According to DD-r2SCANH, cubic SrCaAuSb (space group F-43m) (+1.5% strain applied along the [100] axis) has a calculated bandgap of 0.79 eV.
According to DFT-HSE06, orthorhombic AgTaWO6 (space group Pna2_1) has a calculated bandgap of 3.96 eV.
At the DFT-HSE06 level, monoclinic Sr3MoO6 (space group P2_1/c) ((100)-plane biaxial strain: -1%) shows a calculated bandgap of 3.71 eV.
At the DFT-HSE06 level, CaSb (space group P63/mmc) (+4.5% biaxial strain in the (0001) plane, other dimensions held) shows a calculated bandgap of 0.00 eV.
According to HSE03, rhombohedral In7P5As2 (space group R3m) has a calculated bandgap of 0.72 eV.
According to sX-LDA, Mg4Ga2BiSbN8 (space group Pm) has a calculated bandgap of 1.14 eV.
According to DFT-r2SCAN, BeSi2B2 (space group Pnma) has a calculated bandgap of 0.28 eV.
At the DFT (LDA) level, tetragonal Ge2Si (space group I-4m2) shows a calculated bandgap of 0.43 eV.
According to DFT-HSE06, Nb2VO6 (space group P42/mnm) has a calculated bandgap of 0.85 eV.
According to DFT-HSE06, hexagonal SrAgAs (space group P6_3/mmc) has a calculated bandgap of 0.36 eV.
According to r2SCAN+U+rVV10, CsZnCrCl6 (space group P312) has a calculated bandgap of 3.03 eV.
According to DFT-r2SCAN, La2Rh3AuSn4 (space group P-4m2) has a calculated bandgap of 0.00 eV.
According to DFT-PBEsol, Pb4Cd2Se3S3 (space group Pmmn) (2 + 2 superlattice) has a calculated bandgap of 0.25 eV.
At the DFT-HSE06 level, PbHgSe2 (space group P4/mmm) (on the lattice of PbHgTe2) shows a calculated bandgap of 0.00 eV.
At the HSE12 level, monoclinic PNO2F6 (space group C2/m) shows a calculated bandgap of 6.33 eV.
At the BEEF-vdW level, monoclinic Y2Si2Se7 (space group C2/m) shows a calculated bandgap of 0.47 eV.
At the r2SCAN+rVV10 level, C11H17N3O3 (space group Pc) shows a calculated bandgap of 3.40 eV.
According to DFT-HSE06, monoclinic InAl2P3 (010) (space group Cc) (11.9 Å slab) has a calculated bandgap of 2.03 eV.
At the PBEsol+DMFT level, Pt3Pd2In (space group Fddd) (at 2.5 GPa) shows a calculated bandgap of 0.00 eV.
At the r2SCAN0 level, orthorhombic MgZn2O3 (space group Pmm2) shows a calculated bandgap of 4.09 eV. In experiments on MgZn2O3 (alloy, P63mc), the band gap is 3.99 eV (film, optical transmission).
At the DFT-r2SCAN level, SrY2PdO6 (space group P21/c) shows a calculated bandgap of 2.07 eV.
According to vdW-DF3-opt2, tetragonal RbH2PO4 has a calculated bandgap of 5.43 eV.
According to DFT-HSE06, HfRh (space group Pmma) has a calculated bandgap of 0.00 eV. In experiments on HfRh (phase not stated), the band gap is 0 eV (a metal, no gap).
According to B3LYP, monoclinic AuNO2F6 (space group P2/m) (P = 2 GPa) has a calculated bandgap of 4.25 eV.